First-principles data

We ran r2SCAN on LaBiO2Se (I4mm) and found that its ε_s is 42. We ran r2SCAN+rVV10 on GeSb (C2/m) (300 K) and found that its frequency at which the normalised accumulated lattice thermal conductivity for 100 nm crystallites reaches 50% is 50 cm-1 and its frequency at which the normalised accumulated lattice thermal conductivity for 100 nm crystallites reaches 90% is 83 cm-1. We ran BLYP on Ba2TbNbO6 (I4/m) and found that its average volume per atom is 16 A^3/atom. In experiments on it, the volume is 15.19 Å³/atom (diffraction). We ran MS2 on Ag2KSbCl6 (R-3) (remark: doubtful: it includes the strain energy of another functional's geometry) and found that its formation energy per atom is -0.9 eV/atom. When C15H6BrNO3 (P-1) is calculated with r2SCAN+rVV10, the distance to the convex hull is 308 meV per atom, the cohesive energy per atom is 5.67 eV/atom and the theoretical density is 1.87 g/cc. We ran r2SCAN on B2 AgMg (Pm-3m) and found that its 4d orbital population per Ag atom (occupied states) is 9.9 and its normalized first moment of the occupied Ag 4d projected density of states about E_F is -5.37 eV. When LiReO4 (F-43m) is calculated with r2SCAN, the average volume per atom is 31 A^3/atom. In experiments on LiReO4 (P-1), the volume is 14.47 Å³/atom (diffraction). We ran r2SCAN+U on UTl2Br4F2 (C2/m) and found that its distance to the convex hull is 45 meV per atom and its theoretical density is 6.20 g/cc.